Simulation summary

According to WC, B1 barium monotelluride ([110] axis strained uniaxially by +1.5%) has a calculated minimum direct band gap of 1.786 eV.

At the PET-MAD-S 1.6 (machine-learned potential) level, AgCuAl2 (space group P3m1) shows a VRH shear modulus G of 38.63 GPa, an isotropic Young's modulus in the Voigt–Reuss–Hill (VRH) scheme of 102.5 GPa, a stiffness matrix element C11 of 145.9 GPa, a stiffness matrix element C12 of 70.80 GPa, a stiffness matrix element C13 of 68.58 GPa and a stiffness matrix element C33 of 179.2 GPa.

According to r2SCAN+rVV10, CsIOCl₂ (space group Pba2) has a calculated band-gap energy of 1.39 eV.

At the DFT-PBE level, Mn₅Si₃ (space group P6₃/mcm) shows a V/N of 11.5 Å³ per atom. In experiments on it, the volume is 12.38 Å³/atom (diffraction).

At the DFT-PBEsol level, InHo₃N (space group Pm3̄m) shows an average linear CTE at 300 K from full quasi-harmonic PBEsol calculations of 9.0 ×10⁻⁶ K⁻¹ and a fraction of the positive thermal expansion canceled by negative-Grüneisen modes at 300 K (PBEsol) of 0.0 %.

At the r2SCAN, from the optical spectrum level, ordered Ga₀.₅Al₀.₅ (space group P4/mmm) shows a free-carrier plasma frequency ω_p of 13.28 eV.

At the HSE06@PBE level, LiBSnO₄ (space group I4̄) shows a calculated minimum direct band gap of 4.794 eV.

According to DFT (r2SCAN), Na2LiCuTe2 (space group P-4m2) has a calculated band-gap energy of 1.65 eV.

According to DFT (r2SCAN), Rh3P2 (space group P-4m2) has a magnetic moment of 0.00 μB per atom.

At the DFT-PBEsol level, the point defect Ge_{Ga} (3-fold site) in iron trigallide (FeGa₃) (space group P4₂/mnm) (8.33% Ge doping) shows a calculated energy gap between occupied and unoccupied states of 0.000 eV.

At the PBEsol+DMFT at 600 K level, RhNiSr₂O₆ (space group I4/m) (double counting: following, kelvin: 600) shows a minimum of the magnetic-ion character at the VBM and at the CBM (DMFT, 0 if gapless or if the gap is set by a wide band) of 19 %.

According to DFT (r2SCAN), Ba₃La₂Al₂O₁₁ (space group I4mm) has a formation enthalpy of -2.89 eV/atom.

At the r2SCAN+rVV10 level, K₃ScP₂O₈ (space group P3̄) shows a shear modulus G of 38 GPa and a Young's modulus of 95 GPa.

At the DFT (r2SCAN) level, Al₅PtTi₂La (space group P4mm) shows a ρ_calc of 5.67 g/cm³, an energy relative to competing phases of 36 meV atom⁻¹, a cohesive energy (E_coh) of 4.78 eV/atom and an electronic density of states at the Fermi level N(E_F) of 0.44 per eV per atom.

According to r2SCAN+U, MoLaO₃ (space group R3̄c) has a formation enthalpy of -2.93 eV/atom.

According to hybrid DFT (HSE06), AlGaO₃ (space group R3c) has a magnetic moment of 0.00 μB per atom.

According to r2SCAN, of the electrons alone, at long wavelengths, Li2SiF6 (space group P321) has a birefringence of 0.007 and a n of 1.394.

According to EAM (force field), Mo₂W (space group I4/mmm) has a V/N of 15.8 Å³ per atom.

According to DFT (r2SCAN), RhSrGe₃ (space group I4mm) has a magnetic moment of 0.00 μB per atom.

At the r2SCAN+rVV10 level, UHg₂O₄ (space group P2/m) shows a formation enthalpy of -1.99 eV/atom.

At the DFT (r2SCAN) level, ordered W₀.₅Mo₀.₅O₃ (space group R3m) shows a ρ_calc of 5.54 g/cm³ and a cohesive energy (E_coh) of 6.00 eV/atom.

At the r2SCAN+rVV10 level, RbRu4O8 (space group I4/m) shows a maximum local moment m_max of 0.80 Bohr magnetons, a volume magnetization μ_0M of 0.00 T, a Fermi-level spin polarization magnitude of 0.0 % and an E(lowest non-FM order) − E(FM) of -58 meV per magnetic atom.

At the MACE-MPA-0 (machine-learned potential) level, SnPd₂Au (space group P6̄m2) shows a stiffness matrix element C44 of 49.35 GPa and a Voigt-Reuss-Hill Poisson ratio ν_VRH of 0.407.

At the DFT (r2SCAN) level, Pd₄Mg₂Si (space group P4/mmm) shows a formation enthalpy of -0.63 eV/atom.